DFT results

compound & space group & system & method & remark & result & lab value \\
\hline
CuGeAs$_2$ & #122 & - & DFT (r2SCAN) & - & formation energy per atom 0.0 eV per atom & - \\
C17H11NO & Pc & - & r2SCAN+rVV10 & - & electron effective mass m$_n$* (density of states) 6.9 m_0; conduction band effective density of states N$_c$ at 300 K 4.6e+20 cm⁻³; splitting between the lowest and second-lowest conduction bands 0.00 eV; hole effective mass m$_h$* 3.7 m_0; m*$_{DOS}$,h 4.3 m_0; N$_V$ (300 K) 2.2e+20 cm⁻³ & - \\
LNO327-2222 & #63 & La–Ni exchange defect, charge: 0 & r2SCAN+U & - & energy cost of swapping two nearby atoms 4.51 eV & - \\
Ba$_2$Mg$_4$Sn$_3$Bi & #115 & - & DFT (r2SCAN) & - & B$_0$ 40 GPa & - \\
Ni$_9$Ge$_2$Sb & #123 & - & DFT (r2SCAN) & - & electron occupation of the 5s subshell per antimony atom 1.6; barycentre of the filled part of the Sb 5s band referenced to the Fermi energy -11.19 eV; electron occupation of the 5p subshell per antimony atom 3.5; barycentre of the filled part of the Sb 5p band referenced to the Fermi energy -5.71 eV & - \\
copper germanium telluride & #44 & at 300 K & r2SCAN+rVV10 & - & median mean free path of heat carriers 110 nm; median speed of heat-carrying phonons 2.0 km s⁻¹; thermal-conductivity-weighted median phonon lifetime 54 ps & - \\
Ba$_2$La$_4$As$_3$N$_2$ & #139 & - & vdW-DF3-opt2 & doubtful: it includes the strain energy of another functional's geometry & formation energy per atom -1.3 eV per atom & - \\
Mg$_2$TiRh$_4$Ge & #123 & - & DFT (r2SCAN) & - & average Bader volume per Mg atom 4.8 Å³; average Bader volume per Ti atom 9.4 Å³; average Bader volume per Rh atom 20.1 Å³; average Bader volume per Ge atom 14.0 Å³ & - \\
Sr$_3$Ag$_2$Ge$_4$ & #12 & - & DFT (r2SCAN) & - & bare Drude plasma energy 2.99 eV; smallest principal Drude plasma energy ħω_p 1.74 eV; lowest plasmon frequency 12.26 eV; α$_s$ (opaque sample) 56 %; fraction of daylight transmitted by a 10-nm-thick film 34 %; hyperbolic window width 0.00 eV & - \\
ZnGa$_2$SiAs$_4$ & #121 & (1 0 2) facet & DFT (r2SCAN) & - & surface formation energy 0.8 J/m^2 & - \\
RbAu(IO3)4 & C2 & - & DFT (r2SCAN) & - & largest squared electromechanical coupling factor for thickness-shear vibration 11.8 %; largest effective e$_{31}$ of a substrate-clamped film 0.33 C/m2; energy-harvesting figure of merit FOM_max 1.8 GPa & - \\
zirconium disulphide & #186 & -4.5% biaxial strain in the (0001) plane & r2SCAN+D3(BJ) & without LO-TO splitting & highest Γ-point phonon frequency 389 1/cm & unstrained ZrS2 (P-3m1): highest zone-centre phonon = 335 cm⁻¹ (Raman at room temperature) \\
Y2WRu5B2 & P4/mbm & - & DFT (r2SCAN) & - & ρλ along the worst axis 23.8 ×10⁻¹⁶ Ω m² & - \\
ZnSn$_2$O$_5$ & #63 & Er substituting for Zn (ErZn), in the growth that favours it most & r2SCAN with HSE06 band edges & - & E$_{form}$ at the VBM (q = +1) -2.21 eV; E$_{form}$ at the VBM (q = 0) 0.51 eV & - \\
chalcopyrite copper indium disulfide & #122 & - & vdW-DF2 & - & formation energy per atom -0.6 eV per atom & formation enthalpy = -222 kJ/mol (from 902 to 1,110 K, by Knudsen-cell mass spectrometry) \\
Mn$_4$B$_3$N & #187 & double counting: fixed, bands: pbesol, kelvin: 600 & PBEsol+DMFT at 600 K with a fixed double counting & - & magnetic-ion contribution to the states at the poorer edge of the DMFT gap (0 if there is no gap or a wide band sets it) 0.00 % & - \\
KAgF$_6$ & #166 & at 1.5 GPa & DFT (r2SCAN) & - & ⟨ε$_∞$⟩ 2.933; static refractive index n(0) averaged over directions 1.712 & - \\
BaY2O4 & Pnma & neutral O vacancy, site 4c at 0.38 0.25 0.52, O-rich & DFT (r2SCAN) & - & ΔE$_f$ without atomic relaxation 7.12 eV; change in net magnetisation 0.0 μB & - \\
RbKZrCl$_6$ & #82 & - & HLE16 & - & calculated smallest direct gap 3.760 eV & - \\
YSc4O & Cmcm & - & r2SCAN+rVV10 & - & B$_0$ 69 GPa & - \\
BaLaAuS$_3$ & #62 & - & r2SCAN+rVV10 & - & bulk-to-shear modulus ratio 2.22; speed of sound (longitudinal) 3.73 km s⁻¹; shear sound velocity 1.98 km s⁻¹; average acoustic velocity 2.21 km s⁻¹; Θ$_D$ 224 K; minimum phonon thermal conductivity 0.49 W/mK & - \\
KNaLaNbO$_5$ & #129 & - & DFT (r2SCAN) & - & bulk-to-shear modulus ratio 2.08; speed of sound (longitudinal) 5.39 km s⁻¹; shear sound velocity 2.92 km s⁻¹; average acoustic velocity 3.25 km s⁻¹; Θ$_D$ 389 K; minimum phonon thermal conductivity 1.0 W/mK & - \\
TlSbP$_2$S$_6$ & #4 & vacancy on the P sublattice (VP), site 2a at 0.19 0.29 0.33 & r2SCAN+rVV10 with HSE06 band edges & further charges may be stable; From another starting structure this defect rearranged the whole cell, so a lower form exists, its energies are upper limits, and its levels may be wrong & (-/+) thermodynamic transition level above the valence band edge 1.07 eV; (-/+) thermodynamic transition level below the conduction band edge 1.56 eV; (3-/-) thermodynamic transition level above the valence band edge 1.53 eV; (3-/-) thermodynamic transition level below the conduction band edge 1.10 eV & - \\
TlBiS2 & R-3m & Tl vacancy & hybrid DFT (HSE06) & - & (-/0) thermodynamic transition level above the valence band edge 0.00 eV; (-/0) thermodynamic transition level below the conduction band edge 0.83 eV & - \\